According to r²SCAN with HSE06 band edges, a germanium atom occupying a boron lattice site (Ge_B) in takedaite (tricalcium diborate) (remark: further charges may be stable) has a (+/0) donor level above the valence band of 2.39 eV, a (+/0) donor level below the conduction band of 4.36 eV, a (0/−) acceptor level above the valence band of 3.21 eV and a (0/−) acceptor level below the conduction band of 3.55 eV. At the r²SCAN with spin–orbit coupling level, Ag2GaAlSe4 [I-4] shows an a-axis Seebeck coefficient αa (undoped, T = 900 K) of -570 uV/K and a Sc (undoped, 900 K) of -586 uV/K. At the r²SCAN+rVV10 level, AgS6Tl3U2 [C2/m, no. 12] shows an atomic volume of 25.5 Å³ per atom. According to r²SCAN+rVV10, FeMgSc2(110) [P4/mmm, no. 123] (11.0 Å thick) has a N(E) within ~0.2 eV of EF of 0.929 states/eV per atom. At the r²SCAN level, N3Sc2Y [P-3m1, no. 164] shows an energy separation between the two highest valence bands of 0.01 eV. According to GGA-PBEsol, wurtzite cadmium selenide [P63mc, no. 186] (biaxially strained by -0.5% in the (11-20) plane) has a computed minimum vertical band gap of 0.539 eV. In experiments on unstrained CdSe (P63mc), the band gap is 1.74 eV (300 K). At the r²SCAN+rVV10 level, PS4Sr [P-1, no. 2] (for T = 300 K) shows a 50% quantile of the κL-weighted phonon frequency distribution for a 100 nm grain size of 35 cm⁻¹ and a 90% quantile of the κL-weighted phonon frequency distribution for a 100 nm grain size of 147 cm⁻¹. At the r²SCAN level, Cu3PtSr4 [Pmm2, no. 25] shows a stiffness matrix element C44 of 22.0 GPa, a stiffness matrix element C55 of 22.8 GPa and a stiffness matrix element C66 of 21.1 GPa. At the GGA-PBEsol level, BPd2 [Pnnm, no. 58] shows a net magnetic moment μ of 0.00 μB/atom. At the r²SCAN with HSE06 band edges level, interstitial S in Al2CS [I-42d] (in the growth that favours it most) shows a formation energy in the -2 charge state with the Fermi level at the valence band maximum of 11.04 eV. According to r²SCAN+rVV10, F7PPb [P-1, no. 2] has a mean Bader charge on lead atoms of 1.68 e, a mean Bader charge on phosphorus atoms of 4.00 e and a mean Bader charge on fluorine atoms of -0.81 e. According to r²SCAN, the (001) surface of MgSe2 [Pnnm] (ending in MgSe2 over MgSe2) has a Δz of surface Mg (positive away from the slab center) of -0.38 Å and a Δz of surface Se (positive away from the slab center) of 0.12 Å. At the r²SCAN+rVV10 with HSE06 band edges level, interstitial V in alpha-V2O5 [Pmmn] (remark: further charges may be stable) shows a zero-phonon line energy E_ZPL for capture of an electron by the defect with charge +4 of 1.90 eV, a reorganization energy for electron capture by the q = +4 defect of 0.46 eV, a mean phonon energy ħω for electron capture at q = +4 of 71 meV, a lower bound on the Huang–Rhys factor S for electron capture in charge state +4 of 6.5, a classical NMP barrier (e⁻ capture, initial charge state +4) of 1.11 eV and an emission maximum assuming radiative electron capture by a center of charge +4 of 1.43 eV. At the MS0 level, Ba2GeO6Zr [P4/mmm, no. 123] shows an atomic volume of 13.5 Å³ per atom. According to r²SCAN with spin–orbit coupling, electrons in As4HfPd4TiZr [Pm, no. 6] (remark: The undoped crystal's own electrons and holes change the coefficient by 10 μV/K or more up to 10²⁰ per cm³ at 300 K, up to 10²¹ at 600 K and up to 10²¹ at 900 K, and the second set's often at heavier doping and lower temperature too. Those values, of which some even have their sign reversed, hang on the overlap, and on giving electrons and holes the same relaxation time. r2SCAN can close a real gap. HSE06 gives these bands no gap) has a thermoelectric power at 600 K and a carrier density of 1e+18 cm⁻³ of 14 uV/K, a thermoelectric power at 600 K and a carrier density of 1e+19 cm⁻³ of 13 uV/K, a thermoelectric power at 600 K and a carrier density of 1e+20 cm⁻³ of 4 uV/K and a thermoelectric power at 600 K and a carrier density of 1e+21 cm⁻³ of -47 uV/K. According to r²SCAN with spin–orbit coupling, YSb3S6 [P21/m] (remark: The undoped crystal's own electrons and holes change the coefficient by 10 μV/K or more up to 10¹⁸ per cm³ at 900 K, and the second set's often at heavier doping and lower temperature too. Those values hang on the gap, and on giving electrons and holes the same relaxation time. r2SCAN usually makes a gap too narrow. HSE06 gives these bands a gap of 1.49 eV) has an intrinsic Seebeck coefficient at 600 K of -279 uV/K and an intrinsic Seebeck coefficient at 900 K of -194 uV/K. According to r²SCAN, Co2In9La [P6/mmm, no. 191] has a mean Bader charge on lanthanum atoms of 1.39 e, a mean Bader charge on cobalt atoms of -0.51 e and a mean Bader charge on indium atoms of -0.04 e. According to r²SCAN+rVV10 with HSE06 band edges, a vacancy on the strontium sublattice (V_Sr) in Ca2P2Sr [P-3m1, no. 164] (at the allowed chemical potentials that minimize its formation energy) (remark: further charges may be stable) has a formation energy (EF = Eg/2) of 2.12 eV. At the r²SCAN with the coupling to phonons level, Ga2Nb3Ti3 [R32, no. 155] (spin-orbit: if heavy) shows a Sommerfeld coefficient γ (r2SCAN, SOC-corrected where applicable) of 75.02 mJ/(mol K²). According to r²SCAN, B2 AgSc has a formation enthalpy of -0.27 eV atom⁻¹. Experiment gives it a formation enthalpy of -52.5 kJ/mol. According to r²SCAN+rVV10, Ba2RuIrSi2 [P-4m2] has a formation enthalpy of -0.73 eV atom⁻¹. According to r²SCAN, ammonium beryllium phosphate [Pna21, no. 33] has a K0 of 68 GPa. According to r²SCAN, ZrTi2S [Cmcm] has a lattice parameter along the a axis of 3.489 Å, a unit cell dimension b of 9.680 Å, a c lattice constant of 7.754 Å, a volumetric mass density of 5.555 g/cc and an avg. NN distance rNN of 2.556 Å. At the r²SCAN level, Y3Pd2Au [Cmmm] shows an interband contribution to ε2 at 3 eV of 4.6 and an interband contribution to ε2 at 5 eV of 11.